Simulation summary

r²SCAN+rVV10 gives tetragonal PuIn$_2$Bi (P4/mmm, No. 123) an atomic volume of 26.2 Å^3/atom.
PET-OMat-S (machine-learned potential) gives orthorhombic LuTaN$_2$O (Pmc2$_1$, No. 26) an atomic volume of 12.6 Å^3/atom.
DFT-PBEsol gives tetragonal HfZr$_2$TiO$_8$ (P-42m, No. 111) (biaxially strained by -0.5% in the (100) plane) an atomic volume of 10.6 Å^3/atom.
DFT-r2SCAN gives tetragonal VPt$_7$ (I4/mmm, No. 139) an atomic volume of 15.0 Å^3/atom.
DFT-PBEsol predicts that tetragonal Cs$_2$LiCdF$_6$ (I4/mmm, No. 139) has an atomic volume of 16.1 Å^3/atom.
DFT (LDA) gives K2GaInO4 (P2/m) an atomic volume of 12.8 Å^3/atom.
rev-vdW-DF2 gives tetragonal Na$_2$Ti$_2$Sb$_2$O (I4/mmm, No. 139) an atomic volume of 20.2 Å^3/atom. In experiments on Na2Ti2Sb2O (I4/mmm), the volume is 20.40 Å³/atom (diffraction).
PET-OMat-S (machine-learned potential) predicts that monoclinic AuAg$_2$Zn (C2/m, No. 12) has an atomic volume of 17.0 Å^3/atom.